Task: estimate the r2SCAN+rVV10 with HSE06 band edges result for MgO(100) with a Be(0001) overlayer (remark: this method failed a lab check: a barrier's change between two metals on one substrate).
Answer: barrier height Φ_Bn 4.31 eV and barrier height Φ_Bp 2.38 eV

Task: estimate the r2SCAN+rVV10 result for C3H5N (Pnma).
Answer: electron DOS mass m_de 0.96 m0, conduction band effective density of states N_c at 300 K 2.4e+19 cm^-3, spacing of the two lowest CBs 0.09 eV, effective mass of a hole (m*_h) 2.3 m0, hole density-of-states effective mass 2.8 m0 and effective DOS N_v (T = 300 K) 1.1e+20 cm^-3

Task: estimate the PET-OMat-S (machine-learned potential) result for monoclinic MgZnHg₄S₂Se₄ (Cm).
Answer: polycrystalline shear modulus in the Voigt-Reuss-Hill approximation 16.06 GPa, VRH Young's modulus 43.24 GPa, Voigt-Reuss-Hill Poisson ratio ν_VRH 0.346, polycrystalline longitudinal sound velocity 3.263 km s⁻¹, transverse acoustic velocity v_T in polycrystalline form 1.582 km s⁻¹ and Debye characteristic temperature from elastic data 175.5 K

Task: estimate the vdW-DF2 result for linnaeite (tricobalt tetrasulfide) (remark: in its own antiferromagnetic order).
Answer: magnetization M 0.00 μ_B/atom

Q: What does r2SCAN give for tetragonal Lu₁₁Ge₁₀ (lutetium germanide) (I4/mmm)?
A: The modulus of rigidity (G) is 55 GPa and the modulus of elasticity is 136 GPa.

Q: What does r2SCAN+rVV10 give for monoclinic PuSnBr₅ (plutonium tin bromide) (P2₁/m)?
A: The electron effective mass m* (in-plane) is 9.5 m0, the electron DOS mass m_de is 9.1 m0, the conduction band effective density of states N_c at 300 K is 6.9e+20 cm^-3, the energy separation to the next conduction band of the same spin is 0.00 eV, the separation between the spin-up and spin-down conduction band minima is 1.39 eV and the effective mass of a hole (m*_h) is 22 m0.

Task: estimate the r2SCAN result for monoclinic Mg₅Pd₂In₅ intermetallic (C2/m).
Answer: ε_1 at 633 nm -22 and absorptive part ε_2 of the complex permittivity for 633 nm light 20

Task: estimate the HSEsol result for rhombohedral Ca₂Pd₃In intermetallic (R-3m) (remark: without LO-TO splitting).
Answer: top zone-centre optical mode 245 1/cm

Q: What does r2SCAN+rVV10 give for bilayer VSe₂ (remark: this method failed a lab check: work of separation)?
A: The separation work is 0.352 J m-2.

Task: estimate the r2SCAN+rVV10 result for triclinic In₉C₂₀F₁₅ (P1) (nonmagnetic calculation).
Answer: average volume per atom 14.1 Å^3/atom

Task: estimate the r2SCAN+U result for triclinic NaLi₂PuCl₈ (sodium lithium plutonium chloride) (P-1).
Answer: average Bader volume of Na 9.8 Å³, average Bader volume of Li 3.8 Å³, average Bader volume of Pu 16.8 Å³ and average Bader volume of Cl 35.4 Å³

Q: What does HSE06+D3 give for tetragonal Ag₂InGaSe₄ (silver indium gallium selenide) (I-4)?
A: The calculated E_g^dir is 1.26 eV, the calculated band gap in the presence of spin-orbit coupling is 1.20 eV, the volumetric mass density is 5.85 g/cm^3 and the formation energy ΔE_cp relative to the most competing phases is 1 meV atom⁻¹.
Measurements on AgGa0.5In0.5Se2 (alloy, I-42d) find a band gap of 1.4 eV (optical transmission edge).